Values from experiment

composition, source, conventional cell volume
"PbSe (rock salt, Fm-3m, 8 atoms per cell, 300 K, neutron powder diffraction)", experimental, "230 Å³, or 28.76 Å³ per atom"